[r2SCAN with HSE06's shift] amorphous Sb52S39Te9 (remark: a learned potential made the glass; this method failed a lab check: Tauc gap, between like materials): calculated Eg (Tauc) = 0.691 eV
[r2SCAN+rVV10 with HSE06 band edges] F-43m InSb(110) on Pm-3m KMnF3(110): VBO (InSb − KMnF3) = 2.36 eV, CBO (InSb − KMnF3) = -2.62 eV
[r2SCAN with spin–orbit coupling] P2N7H12Cl [P-1, #2]: spin-splitting energy ΔE (VB) = 0.00 meV, VB spin-splitting coefficient α = 0.00 eV Å, spin splitting ΔCB = 0.00 meV, conduction-band spin-splitting coefficient α = 0.00 eV Å
[r2SCAN] Mg7Sn [I4/mmm, #139]: reflectance at 450 nm = 82 %, reflectance at 550 nm = 82 %, reflectance at 633 nm = 83 %, reflectance at 650 nm = 83 %
[r2SCAN] LaSb3O9 [Cmcm, #63]: volume = 13 Å3/atom; vs expt.: LaSb3O9 (P21/m): volume = 13.25 Å³/atom (293 K, diffraction)
[r2SCAN+rVV10] RbCd4As3 [R-3m]: average QTAIM charge of Rb = 0.76 e, average QTAIM charge of Cd = 0.51 e, average QTAIM charge of As = -0.94 e
[r2SCAN+rVV10] Cs2AgHCl6 [P42/mnm, #136]: energy spacing of the two uppermost valence bands = 0.00 eV
[r2SCAN+rVV10] Cd4Te3S [Pmm2, #25], (001) face, outermost layer half a plane of Cd, subsurface 2 Te, from the bulk band edges: surface ionisation energy = 5.2 eV